1. Rh4Sb3As [Pm]: r2SCAN volume 17.9 Å³/atom
2. C2H8N2 [P21/c], at 2 GPa: rVV10 volume 6.3 Å³/atom; vs lab value: C2H8N2 (P21/c) at ambient pressure: volume 6.70 Å³/atom (296 K, diffraction)
3. C₁₃H₁₁FeN₂O₉ [P1̄]: r2SCAN+rVV10 volume 9.8 Å³/atom
4. MgV₂I₆ [C2/m]: optPBE-vdW volume 34.2 Å³/atom